DFT results

monoclinic Cs<sub>2</sub>BeF<sub>4</sub> in P2<sub>1</sub>/c, #14; r²SCAN; Be–F nearest-neighbor distance: 1.55 Å; Cs–F nearest-neighbor distance: 2.92 Å
monoclinic K<sub>3</sub>O in C2/m, #12; r²SCAN+rVV10; E<sub>form</sub>: -0.89 eV/atom
Ba8ZrTi7O24 in I4mm; GW (G₀W₀@r²SCAN); Z(VBM): 0.73; Z<sub>CBM</sub>: 0.75; theoretical SOC-corrected band gap: 3.60 eV
orthorhombic Au<sub>2</sub>O<sub>3</sub> in Fdd2, #43; r²SCANh; volume per atom: 13.1 A^3/atom [expt.: volume 12.95 Å³/atom (diffraction)]
Sr2CuAu6Al in C2/m; r²SCAN (remark: metallic, and in good metals electrons carry most of the heat); B/G: 3.21; compressional wave velocity: 3.14 km/s; shear wave velocity: 1.47 km/s; average sound velocity: 1.66 km/s; Debye temperature θ<sub>D</sub>: 174 K; minimum lattice thermal conductivity: 0.42 W/m-K
(311)-oriented orthorhombic Sr<sub>3</sub>Ga<sub>2</sub>O<sub>6</sub> surface in Cmc2<sub>1</sub>, #36; r²SCAN (remark: may be polar); surface energy γ: 1.04 J/m2
AuCl3 in P21/c; HSE06; theoretical band gap E<sub>g</sub>: 2.77 eV
monoclinic FeIrO<sub>4</sub> in P2/c, #13; r²SCAN+U; saturation magnetization: 0.58 T; spin polarization at the Fermi level: 74 %
pyrite-type SiO<sub>2</sub>; r²SCAN; shear modulus μ: 243 GPa; E-modulus: 592 GPa [expt.: SiO2 (amorphous): shear modulus 30 GPa (quartz fiber); SiO2 (amorphous, vitreous silica): Young's modulus 72 GPa]
83HfO<sub>2</sub>·17Y<sub>2</sub>O<sub>3</sub> glass; r²SCAN+rVV10 (remark: a learned potential made the glass); density ρ: 8.383 g/cm^3; E-modulus: 138.288 GPa; cation coordination number (mean): 6.534; average bond length d<sub>avg</sub>: 2.173 Å; energy of formation ΔE<sub>f</sub>: -3.781 eV/atom
tetragonal Ag<sub>2</sub>GaAlSe<sub>4</sub> in I-4, #82; r²SCAN+SOC; thermopower S (undoped, T = 900 K): -576 μV/K
interface between V<sub>2</sub>B<sub>3</sub> and N-terminated diamond (110); r²SCAN with HSE06 band edges (remark: this method failed its lab check); electron Schottky barrier: 2.94 eV; hole Schottky barrier: 2.36 eV
PdAs2 on 3C-SiC(110); r²SCAN; specific interfacial energy: 2.26 J/m2
Nb2Ir2InSb in I-42d; r²SCAN; n-type DOS effective mass: 0.46 m₀; effective conduction band density of states (300 K): 7.8e+18 cm⁻³; gap to the next-higher conduction band: 0.00 eV; hole effective mass m<sub>h</sub>*: 0.39 m₀; hole DOS effective mass: 0.69 m₀; effective density of states for holes at T = 300 K: 1.4e+19 cm⁻³
rock-salt ZrN in Fm-3m; BLYP; unit cell dimension a: 4.647 Å [expt.: a = 4.61 Å (rock salt)]
hexagonal Ti<sub>7</sub>Co<sub>3</sub> in P6<sub>3</sub>mc, #186, neutral V<sub>Ti</sub> center (site 1 of 3), Ti-rich case, periodic cell with 40 atoms; HSE06 (remark: doubtful: it includes the strain energy of another functional's geometry); E<sub>f</sub>: 2.16 eV
rhombohedral ZnTeF<sub>6</sub> in R-3, #148; r²SCAN; high-frequency dielectric constant: 2.76; ionic contribution to the dielectric constant: 9.26; refractive index n: 1.66; birefringence: 0.022; reflectivity below the band gap: 0.062; α<sub>el</sub>: 10.1 Å³ per formula unit
orthorhombic Ba<sub>3</sub>Mg<sub>4</sub>In<sub>4</sub> in Immm, #71; r²SCAN (remark: metallic, and in good metals electrons carry most of the heat); B/G: 1.51; compressional wave velocity: 3.58 km/s; shear wave velocity: 2.12 km/s; average sound velocity: 2.35 km/s; Debye temperature θ<sub>D</sub>: 221 K; minimum lattice thermal conductivity: 0.43 W/m-K
trigonal CoPtIrO<sub>6</sub> in P-31c, #163, at a temperature of 300 K; r²SCAN+U; 3rd-order/2nd-order force ratio in percent for thermal displacements with classical statistics: 14; four-phonon percentage of the total scattering rate of heat-carrying phonons: 5; 100 × κ<sub>C</sub>/(κ<sub>P</sub> + κ<sub>C</sub>): 3
natrotantite (Na<sub>2</sub>Ta<sub>4</sub>O<sub>11</sub>), with r2SCAN cell and atomic positions; PBEsol with its own U and V; theoretical band gap E<sub>g</sub>: 4.29 eV [expt.: band gap 4.3 eV (powder)]
orthorhombic Ca<sub>2</sub>BiVO<sub>6</sub> in Cmc2<sub>1</sub>, #36, v<sub>O</sub> center, 8b (0.15 0.5 0.75), allowed μ<sub>i</sub> giving the lowest defect E<sub>form</sub>; r²SCAN with HSE06 band edges (remark: further charges may be stable); defect formation energy of the +2 charge state for E<sub>F</sub> at the valence band edge: -2.53 eV; defect formation energy of the +1 charge state for E<sub>F</sub> at the valence band edge: -0.20 eV; defect formation energy of the 0 charge state for E<sub>F</sub> at the valence band edge: 2.03 eV
tetragonal Sr<sub>2</sub>Au<sub>3</sub>Ga<sub>4</sub>Si in P-4m2, #115; r²SCAN; E<sub>form</sub>: -0.56 eV/atom
orthorhombic AuSnSe in Pnma, #62; r²SCAN+rVV10; E<sub>form</sub>: -0.24 eV/atom
tetragonal Pd<sub>3</sub>CuZn<sub>2</sub> in P4/mmm, #123; r²SCAN; elastic constant C<sub>11</sub>: 208 GPa; elastic constant C<sub>12</sub>: 131 GPa; elastic constant C<sub>13</sub>: 161 GPa; elastic constant C<sub>33</sub>: 167 GPa; elastic constant C<sub>44</sub>: 93.4 GPa; elastic constant C<sub>66</sub>: 81.9 GPa
monoclinic Li<sub>3</sub>Y(BO<sub>3</sub>)<sub>2</sub> in P2<sub>1</sub>/c, #14; r²SCAN; E<sub>form</sub>: -2.83 eV/atom
Si8H3Br3 in P63; r²SCAN; E<sub>form</sub>: -0.18 eV/atom
(100)-oriented tetragonal U<sub>2</sub>Pt<sub>2</sub>In surface in P4/mbm, #127, d<sub>slab</sub> = 3.8 Å; HSE06 (remark: not the ground state); net spin moment: 1.15 μ_B/atom
tetragonal Ca<sub>2</sub>MgIn in P4/mmm, #123; r²SCAN; bulk modulus B: 33 GPa
GaAlS2Se in Cm, -1.2% uniaxial strain along [010]; r²SCAN; unit cell dimension a: 12.43 Å; lattice parameter b: 3.703 Å; c lattice constant: 5.501 Å; density ρ: 3.478 g/cm^3; avg. NN distance r<sub>NN</sub>: 2.259 Å; shortest center-to-vertex distance in the S coordination polyhedron: 2.180 Å
tetragonal Sc<sub>4</sub>NiCu<sub>3</sub> in P4/mmm, #123, neutral Ni<sub>Cu</sub> center (site 2 of 2), calculated in a cell of 32 atoms; LDA; density of states N(E) averaged over approximately E<sub>F</sub> ± 0.4 eV: 0.812 states/eV per atom
monoclinic Ba<sub>3</sub>NCl<sub>3</sub> in C2/m, #12; r²SCAN+rVV10 shifted to the HSE06 gap; refractive index extrapolated to infinite wavelength: 1.88; high-frequency dielectric constant: 3.55; refractive index at a wavelength of 589 nm: 1.96; long-wavelength refractive-index anisotropy: 0.135; Δn(589 nm): 0.181; photon energy hν at the 1 per micron onset of direct absorption: 2.98 eV
orthorhombic Cr<sub>2</sub>Ni<sub>6</sub>Ir in Fmmm, #69; r²SCAN; E<sub>form</sub>: 0.01 eV/atom